Computed values

formula  symmetry  system  theory  V/N [Å^3/atom]  experiment
wurtzite ZnSe  P63mc  at 0.5 GPa  Stillinger-Weber (force field)  22.6  ZnSe (P63mc) at ambient pressure: volume = 22.39 Å³/atom (diffraction)